Computed values

r2SCAN with HSE06 band edges predicts that a Fe-for-Ga substitution (Fe_Ga) in GaPS3Se [P1] (under the most favorable growth conditions for the defect) (remark: further charges may be stable) has a formation energy with Fermi level at valence band top (charge +2) of 0.84 eV, a formation energy with Fermi level at valence band top (charge +1) of 0.16 eV, a formation energy with Fermi level at valence band top (charge 0) of 0.37 eV and a formation energy with Fermi level at valence band top (charge -1) of 1.84 eV.

r²SCAN predicts that AlCuNi [Cmcm] has a plasma frequency of 6.04 eV, a rms Fermi velocity of 7.85 ×10⁵ m/s, a resistivity times mean free path of 10.9 ×10⁻¹⁶ Ω m², a lowest plasma frequency of 4.97 eV, a highest plasma frequency of 7.19 eV and a resistivity times mean free path along best axis of 7.80 ×10⁻¹⁶ Ω m².

r²SCAN predicts that the (101) surface plane of layered perovskite IrO4Sr2 (terminated by O over SrO and Ir) has an outer atoms move out from slab middle (O) of 0.12 Å.

r2SCAN with HSE06 band edges predicts that interstitial O (O_i) in tetragonal scheelite BiO4V (under the most favorable growth conditions for the defect) has a formation energy with Fermi level at valence band top (charge +4) of 1.41 eV, a formation energy with Fermi level at valence band top (charge +2) of 1.12 eV, a formation energy with Fermi level at valence band top (charge +1) of 2.08 eV, a formation energy with Fermi level at valence band top (charge 0) of 2.65 eV and a formation energy with Fermi level at valence band top (charge -2) of 5.82 eV.

r²SCAN predicts that the (10-1) surface plane of Ba2CaN2Sn2 [P21/m] has a surface energy of 0.53 J/m2.

r²SCAN predicts that double perovskite AgCs2F6K has a mean spins with what they induce (Ag) of 2 μB.

r²SCAN predicts that CdO8SrTc2 [I-4] has a field gradient Vzz (Sr) of 0.119 ×10²¹ V/m², a field gradient's asymmetry (Sr) of 0.00, a quadrupole coupling size (Sr) of 0.874 MHz, a highest NQR line (Sr) of 0.146 MHz, a field gradient Vzz (Cd) of 0.37 ×10²¹ V/m² and a field gradient's asymmetry (Cd) of 0.00.

GGA-PBEsol gives Ga2LaSb [P4/mmm] a lattice constant a of 4.573 Å, a lattice constant c of 4.431 Å, a density of 7.172 g/cm³ and a mean distance to the nearest neighbour of 3.184 Å.

r²SCAN predicts that the (100) surface of InN [Pbam] has a surface energy of 1.25 J/m2.

r2SCAN+rVV10 predicts that AgBiCl6Cs [C2] has a sizes of spin moments (with spin-orbit coupling, Ag) of 0.40 μB.

r2SCAN+U predicts that CrO12P3SnSr [R-3] has a volume of 12.8 Å³/atom. In the lab, it shows a volume of 12.79 Å³/atom (diffraction).

HSE predicts that As4Ca3Cd2Cu2 [P-3m1] ((11-20) biaxial strain, ε∥ = -2.25%, ε⊥ = 0) has a theoretical band gap of 0.82 eV.

r²SCAN gives TiMnFeGe [F-43m] a mean Bader basin volume (Ti) of 10.5 Å³, a mean Bader basin volume (Mn) of 12.9 Å³, a mean Bader basin volume (Fe) of 13.6 Å³ and a mean Bader basin volume (Ge) of 17.7 Å³.

r2SCAN + SOC predicts that D024 Pt3Ti (remark: The undoped crystal's own electrons and holes change the coefficient by 10 μV/K or more up to 10²¹ per cm³ at 300 K, up to 10²¹ at 600 K and up to 10²¹ at 900 K, and the second set's often at heavier doping and lower temperature too. Those values, of which some even have their sign reversed, hang on the overlap, and on giving electrons and holes the same relaxation time. HSE06 gives these bands no gap) has a undoped conductivity over relaxation time (a, 300 K) of 22 ×10¹⁸ per Ω m s, a undoped conductivity over relaxation time (a, 600 K) of 34 ×10¹⁸ per Ω m s, a undoped conductivity over relaxation time (a, 900 K) of 48 ×10¹⁸ per Ω m s, a undoped conductivity over relaxation time (c, 300 K) of 46 ×10¹⁸ per Ω m s, a undoped conductivity over relaxation time (c, 600 K) of 53 ×10¹⁸ per Ω m s and a undoped conductivity over relaxation time (c, 900 K) of 64 ×10¹⁸ per Ω m s.

r²SCAN gives S4SiY6 [Cmcm] a states at the Fermi level per eV per atom of its element (Y 4d) of 0.85, a states at the Fermi level per eV per atom of its element (Si 3p) of 0.12 and a states at the Fermi level per eV per atom of its element (S 3p) of 0.076.

GLLB-SC gives C5H4Br2OS2 [C2/c] (P = 1 GPa) a hole mass (harmonic mean over directions) of 1.036 m_e.

HSE gives N on Te's site in AgGaTe2 [I-42d] a transition level above valence band (0/-1) of 0.03 eV and a transition level below conduction band (0/-1) of 1.24 eV.

r2SCAN+rVV10 predicts that Sr2MnAlSe5 [Cmc21] has a formation energy of -1.52 eV/atom.

r2SCAN+rVV10 predicts that As4CdIn4Se [R3m] has a band centre from the valence band top (filled shells, As 4s) of -10.63 eV, an electrons per atom (filled shells, As 4p) of 3.8, a band centre from the valence band top (filled shells, As 4p) of -2.52 eV, an electrons per atom (filled shells, Se 4p) of 5.0 and a band centre from the valence band top (filled shells, Se 4p) of -2.90 eV.

r²SCAN predicts that BF4Li [P3121] has a field gradient Vzz (Li) of 0.052 ×10²¹ V/m², a field gradient's asymmetry (Li) of 0.35, a quadrupole coupling size (Li) of 0.051 MHz, a highest NQR line (Li) of 0.026 MHz, a field gradient Vzz (B) of -0.025 ×10²¹ V/m² and a field gradient's asymmetry (B) of 0.21.

r²SCAN gives Na3S8Sc3Ti [R-3m] a hole mass (in the ab plane) of 0.45 m_e and a hole mass (along c) of 13 m_e.

r²SCAN gives CrMg2N4Sr [Pmn21] a formation energy of -0.90 eV/atom.

Boltzmann equation in r2SCAN, with Zn's mass set to 9 gives Be3Se4Zn [P-43m] (temperature: 300, mass of: Zn, mass: 9.0) a share of the lattice thermal conductivity that is tunnelling between modes at 300 K by the Boltzmann equation in r2SCAN, with one element's mass changed of 0.54 %, a share of the heat-carrying phonons' scattering that is by four-phonon collisions at 300 K by the Boltzmann equation in r2SCAN, with one element's mass changed of 7.9 %, a free path beyond which half of the heat is carried at 300 K by the Boltzmann equation in r2SCAN, with one element's mass changed of 115.9 nm, a lattice thermal conductivity along a at 300 K by the Boltzmann equation in r2SCAN, with one element's mass changed of 52.68 W/(m K), a lattice thermal conductivity along b at 300 K by the Boltzmann equation in r2SCAN, with one element's mass changed of 52.68 W/(m K) and a lattice thermal conductivity along c at 300 K by the Boltzmann equation in r2SCAN, with one element's mass changed of 52.68 W/(m K).

TASK predicts that a (001)-oriented slab of ScSe2 (slab thickness of about 10 Å) has a theoretical band gap of 1.75 eV.

r²SCAN predicts that Al5La2Zn3 [P-4m2] has an electrons per atom (filled shells, La 5d) of 2.6, a band centre from the Fermi level (filled shells, La 5d) of -2.17 eV, an electrons per atom (filled shells, La 4f) of 0.1, a band centre from the Fermi level (filled shells, La 4f) of -1.64 eV, an electrons per atom (filled shells, Zn 3d) of 9.9 and a band centre from the Fermi level (filled shells, Zn 3d) of -7.56 eV.

r2SCAN+rVV10 predicts that a film of cubic Pd3Sn(100) on fcc Cu(100) has a work of separation of 3.64 J/m², a shortest distance across of 2.49 Å and a contact potential of 0.420 eV.

r²SCAN gives Fe4GaSb12 [Im-3] a sizes of spin moments (with spin-orbit coupling, Fe) of 1.68 μB.

BEEF-vdW predicts that AlCuNiTi [Imm2] has a density of states within about 0.4 eV of the Fermi level of 0.543 states/eV per atom.

HSE gives the (010) surface plane of Ca2S4Zr [Pbam] (terminated by S over Ca, from the bulk band edges) a surface ionization energy of 5.41 eV.

r²SCAN predicts that the 193Ir Mössbauer parameters of IrLaPdY [F-43m] has an isomer shift against Ir metal (Ir) of 2.18 mm/s and a quadrupole splitting (Ir) of 0.00 mm/s.

r²SCAN predicts that CaInMg2 [Pmmn] has a states at the Fermi level of 0.35 per eV per atom.

r2SCAN+rVV10 gives rock-salt OY a work of adhesion to Mg(0001) by r2SCAN+rVV10 of 1.62 J/m².